Calculated properties

compound; space group; case; theory; remark; static dielectric constant ε_0; expt.
BiTlLi2I4Br2; P1; -; GGA-PBEsol; -; 13.8; -
CsGeTeS2; P1; -; r²SCAN; -; 8.2; -
AlInCuLiTe4; I-4; +2% uniaxial strain along [110]; GGA-PBEsol; doubtful; 11.3; -
K4IClBr2; I-4; -; GGA-PBEsol; -; 3.6; -
Ag3VSe4; P-43m; -; r2SCAN and r2SCAN+rVV10; -; 6.8; -
Be2C3; Pnnm; -; GGA-PBEsol; -; 13.0; -
BaZnBO3F; P-6; -; GGA-PBEsol; -; 10.9; -
MgNiO2; R-3m; -; r2SCAN+U, with HSE06's ε∞; -; 10.4; -
IrBaSbO6; P312; -; r2SCAN and HSE06; -; 11.0; -
CuInGeS4; I-4; +2% biaxial strain in the (100) plane; GGA-PBEsol; doubtful; 10.8; -
Ba3MgNb2O9; P-3m1; -; r2SCAN+D3; -; 35.8; static permittivity = 32 (microwave measurement)
CuTm2B4O10; P21/c; -; r2SCAN and HSE06; -; 9.9; -
SnCaGeO5; C2/c; -; r²SCAN; -; 13.3; -
MgZn2SSe2; I-4m2; -; GGA-PBEsol; -; 8.9; -
Al5PAs3Sb; R3m; -; GGA-PBEsol; doubtful; 11.9; -
rubidium hexachloroplumbate; Fm-3m; -; r2SCAN and r2SCAN+rVV10; -; 6.6; -
MoGdBa2O6; C2/m; -; r2SCAN+U and HSE06; -; 38.4; -
TlLaSeTe; R3m; -; GGA-PBEsol; -; 20.3; -
TiGe2O6; C2/c; -; r²SCAN; -; 10.6; -
PdY2BaO5; P4/mbm; -; r²SCAN; -; 23.3; -
ZnCdGeS4; I-4; -; GGA-PBEsol; -; 9.8; -
Zn3Sr4F14; P-62m; -; r²SCAN; has imaginary modes; 11.3; -
Pt2Li5H9; I4/mcm; -; r²SCAN; -; 21.5; -
PtSiS; Pca21; at 15 GPa; r²SCAN; -; 16.4; -
Y2S2Se; Immm; -; GGA-PBEsol; -; 14.5; -
magnesium gallium selenide; P-42m; -; GGA-PBEsol; doubtful; 10.1; -
gamma-magnesium orthogermanate; -; -; r²SCAN; -; 8.0; -
Ba2P7Br; P21/m; -; r2SCAN and r2SCAN+rVV10; -; 11.2; -
rhombohedral potassium niobate; R3m; -2% biaxial strain in the (10-10) plane; GGA-PBEsol; -; 100.0; unstrained KNbO3 (Amm2): static permittivity = 700 (293 K, approximate value)
AlBa2SbO6; Fm-3m; -; r²SCAN; -; 16.5; -
Ca2Si5N8; Cc; -; r²SCAN; -; 10.8; -
CsNO2; Imm2; -; GGA-PBEsol; -; 5.2; -